Computed values

| crystal | symmetry | case | measured | theory | result |
|---|---|---|---|---|---|
| anatase TiO2 | I41/amd | - | linear thermal expansion coefficient 5.78 10⁻⁶/K (298.15 K, synchrotron powder X-ray diffraction), linear thermal expansion coefficient 4.68 10⁻⁶/K (anatase, in the basal plane, 313 K), linear thermal expansion coefficient 8.43 10⁻⁶/K (along c, at 298 K, by synchrotron x-ray diffraction, on a powder), heat capacity 56.7 J/(mol K) (anatase, 298 K); TiO2 (phase not stated): Grüneisen parameter 1.28 | PET-OMAD-S (machine-learned potential) | lowest optical-branch frequency at the BZ center (negative for an imaginary mode) 125.5 cm⁻¹; orientation-averaged linear thermal expansion coefficient αL(300 K) 6.309 ppm/K; linear thermal expansion coefficient perpendicular to the c axis at 300 K 4.793 ppm/K; linear expansion coefficient α∥c at 300 K 9.341 ppm/K; overall Grueneisen parameter (T = 300 K) 1.251; heat capacity at 300 K under constant pressure 56.61 J/(mol K) |
| LaRhPtAl2 | P4/nmm, tetragonal | - | - | PBEsol+DMFT | Sommerfeld coefficient γ 8.110 mJ/(mol K²) |
| MgSeO4 | Cmcm | - | - | r2SCAN | heat capacity Cv at 50 K 13.2 J/(mol K); heat capacity Cv at 100 K 41.4 J/(mol K); heat capacity Cv at 200 K 82.8 J/(mol K); heat capacity Cv at 298 K 105.6 J/(mol K); heat capacity Cv at 600 K 133.8 J/(mol K); heat capacity Cv at 1000 K 143.4 J/(mol K) |
| Mg12Ag2Ga5 | C2/m | - | - | r2SCAN | energy above hull (E_hull) 78 meV per atom; cohesive energy of the solid 2.22 eV per atom; electronic density of states at the Fermi level N(EF) 0.31 per eV per atom; bare Sommerfeld coefficient 13.7 mJ/(mol K²); density 3.71 g cm⁻³ |
| molybdenum dioxydifluoride (MoO2F2) | Cmcm, orthorhombic | - | - | r2SCAN+rVV10 | heat capacity Cv at 50 K 17.5 J/(mol K); heat capacity Cv at 100 K 44.0 J/(mol K); heat capacity Cv at 200 K 76.0 J/(mol K); heat capacity Cv at 298 K 92.5 J/(mol K); heat capacity Cv at 600 K 113.5 J/(mol K); heat capacity Cv at 1000 K 120.0 J/(mol K) |
| BaC6 | P6_3/mmc, hexagonal | - | - | r2SCAN | energy above hull (E_hull) 0.0 meV per atom; cohesive energy of the solid 6.96 eV per atom; electronic density of states at the Fermi level N(EF) 0.21 per eV per atom; bare Sommerfeld coefficient 3.50 mJ/(mol K²); density 4.07 g cm⁻³ |
| cadmium metaphosphate (CdP2O6) | C2/c, monoclinic | - | - | r2SCAN | heat capacity Cv at 50 K 31.5 J/(mol K); heat capacity Cv at 100 K 66.6 J/(mol K); heat capacity Cv at 200 K 114.3 J/(mol K); heat capacity Cv at 298 K 144.9 J/(mol K); heat capacity Cv at 600 K 191.7 J/(mol K); heat capacity Cv at 1000 K 210.6 J/(mol K) |
| NiPd | R-3m, rhombohedral | on the lattice of NiCu | - | PBEsol+DMFT | Sommerfeld coefficient γ 23.76 mJ/(mol K²) |
| ditantalum carbide (Ta2C) | Pnma, orthorhombic | - | Ta2C (P-3m1): formation enthalpy -51 kcal/mol, or -0.737 eV/atom (298 K); Ta2C (hexagonal): cohesive energy 8.58 eV per atom (atomization energy from thermochemical data at 298 K), density 15.1 g/cm³ (298 K) | r2SCAN | energy above hull (E_hull) 10 meV per atom; cohesive energy of the solid 8.53 eV per atom; electronic density of states at the Fermi level N(EF) 0.18 per eV per atom; bare Sommerfeld coefficient 1.26 mJ/(mol K²); density 15.02 g cm⁻³; E_form (SOC) -0.700 eV per atom |
| LaNiO3 | C2/c, monoclinic | (0 1 0) face, 10.9 Å film | - | PBEsol+DMFT | Sommerfeld coefficient γ 13.005 mJ/(mol K²) |
| Mn2B2Si | Cmmm, orthorhombic | -1.6% biaxial strain in the (001) plane | - | PBEsol+DMFT | Sommerfeld coefficient γ 11.290 mJ/(mol K²) |
| Ta4Ru | I4/m | - | - | r2SCAN | energy above hull (E_hull) 8 meV per atom; cohesive energy of the solid 7.88 eV per atom; electronic density of states at the Fermi level N(EF) 0.57 per eV per atom; bare Sommerfeld coefficient 6.70 mJ/(mol K²); density 16.1 g cm⁻³; E_form (SOC) -0.263 eV per atom |
| Y4O4S3 | Amm2 | - | - | r2SCAN | S_vib at 50 K 15 J/(mol K); S_vib at 100 K 64 J/(mol K); S_vib at 200 K 168 J/(mol K); S_vib at 298 K 254 J/(mol K); S_vib at 600 K 428 J/(mol K); S_vib at 1000 K 563 J/(mol K) |
| La2YRhO6 | C2/c, monoclinic | - | - | PET-MAD, harmonic, on a structure that the potential relaxed and DFT didn't | MLIP ratio of the top to the bottom of the first phonon gap (1 if gapless) 1; vibrational zero-point energy calculated with a machine learning force field 54.5 meV per atom; vibrational entropy at 298 K from a machine-learning potential 230 J/(mol K) |
| TlGeS2 | Pnma, orthorhombic | - | - | r2SCAN+rVV10 | heat capacity Cv at 50 K 42.0 J/(mol K); heat capacity Cv at 100 K 64.8 J/(mol K); heat capacity Cv at 200 K 85.2 J/(mol K); heat capacity Cv at 298 K 92.4 J/(mol K); heat capacity Cv at 600 K 97.6 J/(mol K); heat capacity Cv at 1000 K 99.2 J/(mol K) |
| Cr3Si-type Nb3Si | - | +1.2% biaxial strain in the (111) plane | unstrained Nb3Si (A15, Pm-3n): Sommerfeld coefficient 24 mJ/(mol K²) | PBEsol+DMFT | Sommerfeld coefficient γ 13.836 mJ/(mol K²) |